## (100) ordered Cd$_{0.8}$Hg$_{0.2}$Te surface [No. 82], 20.5 Å film
RPBE results
surface electron affinity (EA): 4.14 eV

## La$_{2}$AlO$_{3}$N [No. 107]
DFT (r2SCAN) results
theoretical E$_{g}$: 1.60 eV

## Na7(HPO4)2(PO4) [Pc]
DFT (r2SCAN) results
volume per atom: 12.8 Å3/atom

## D022 titanium trialuminide [No. 139]
DFT (LDA) results
volume per atom: 15.1 Å3/atom

## ordered Hf$_{0.5}$Zr$_{1.5}$Sb [No. 115]
DFT-PBEsol results
theoretical E$_{g}$: 0.00 eV

## CsAu$_{3}$O$_{2}$ (cesium gold oxide) [No. 164]
DFT (r2SCAN) results
volume per atom: 26.1 Å3/atom

## Rb$_{3}$Cu$_{3}$Sb$_{2}$ (rubidium copper antimonide) [No. 166], no spin
hybrid DFT (HSE06) results
volume per atom: 32.2 Å3/atom

## TiPdSn [F-43m], on the lattice of HfPdSn
B3PW91 results
theoretical E$_{g}$: 1.24 eV

## LiTaN2 [R-3m]
DFT (r2SCAN) results
volume per atom: 10.4 Å3/atom

## VO2 [P4/nmm]
DFT (r2SCAN) results
theoretical minimum direct band gap: 1.55 eV

## AgBi2SbO6 [R3]
DFT (r2SCAN) results
ion-clamped dielectric constant (r²SCAN): 5.64

## Hf2TaGe2 [P4/mbm]
DFT (r2SCAN) results
volume per atom: 17.8 Å3/atom

## AcSbTe [No. 139]
DFT (r2SCAN) results
calculated density: 7.68 g/cm3
E$_{hull}$ (compound itself excluded from the hull): 19 meV atom⁻¹
cohesive energy of the solid: 4.25 eV atom⁻¹
density of states at the Fermi level: 0.17 per eV per atom

## TlInSe$_{2}$ (thallium indium selenide) [No. 166]
r2SCAN+rVV10 results
volume per atom: 26.7 Å3/atom
lab value: TlInSe2 (I4/mcm): volume 27.90 Å³/atom (diffraction)

## Cs$_{2}$NaLuCl$_{6}$ (cesium sodium lutetium chloride) [No. 166]
hybrid DFT (HSE06) results
theoretical E$_{g}$: 6.86 eV

## TlBa2NbO6 [R-3]
hybrid DFT (HSE06) results
heat of formation: -2.41 eV atom⁻¹

## chalcopyrite CuGaSe2 [I-42d]
PET-OMAD-S (machine-learned potential) results
shear modulus (VRH average): 27.46 GPa
E$_{VRH}$: 72.47 GPa
elastic stiffness c11: 88.81 GPa
elastic stiffness c12: 56.16 GPa
elastic stiffness c13: 55.91 GPa
elastic stiffness c33: 88.38 GPa

## SrHgO$_{2}$ (strontium mercury oxide) [No. 166]
DFT-PBEsol results
calculated density: 6.686 g/cm3
avg. NN distance r$_{NN}$: 2.096 Å
cell length a: 3.817 Å
lattice constant c: 18.91 Å
average distance from the Sr site to its 6 nearest neighbors: 2.505 Å

## KRhSe$_{2}$ (potassium rhodium selenide) [No. 166]
DFT-PBE results
volume per atom: 23.4 Å3/atom

## Y$_{2}$O$_{2}$IBr [No. 160], temperature: 300
Boltzmann equation in r2SCAN+rVV10 results
BTE-calculated mean phonon thermal conductivity κ$_{ph}$ at 300 K using the r²SCAN functional: 8.84 W/(m·K)
κ$_{lat}$ along the lowest-conductivity axis (T = 300 K, BTE, r²SCAN): 1.15 W/(m·K)
κ$_{L}$,max/κ$_{L}$,min (r2SCAN+vdW, 300 K): 11.1
average frequency-normalised phonon broadening at 300 K from r2SCAN including dispersion interactions: 1.3 %
Wigner coherence term as a fraction of the total lattice thermal conductivity at 300 K (r2SCAN, Boltzmann transport): 1 %

## scheelite-type calcium molybdenum oxide
DFT (r2SCAN) results
volume per atom: 12.9 Å3/atom
lab value: volume 12.98 Å³/atom (diffraction)

## LiCuF$_{4}$ (lithium copper fluoride) [No. 36]
DFT (r2SCAN) results
highest magnetic moment on any atom: 1.12 μ_B
J$_{s}$: 0.00 T
E(lowest non-FM order) − E(FM): -216 meV per magnetic atom

## K2In2Al3F13 [Cmmm]
r2SCAN+rVV10 results
magnetic moment: 0.00 μB/atom

## CuInTe2 [I-42d], at 1.5 GPa
PET-OMAD-S (machine-learned potential) results
elastic stiffness c44: 25.68 GPa
ν$_{VRH}$: 0.356
polycrystalline longitudinal sound velocity: 3.580 km/s
polycrystalline transverse sound velocity: 1.691 km/s
Debye temperature Θ$_{D}$ from the average sound velocity: 184.6 K
lab value: CuInTe2 (I-42d): longitudinal speed of sound 3.52 km/s (at room temperature, by ultrasonic pulse-echo, on a polycrystal); CuInTe2 (I-42d) at ambient pressure: transverse speed of sound 1.853 km/s (polycrystal, 295 K, ultrasonic pulse-echo), Debye temperature 195 K (calorimetric, specific heat); CuInTe2 (I-42d) at ambient pressure: Poisson's ratio 0.313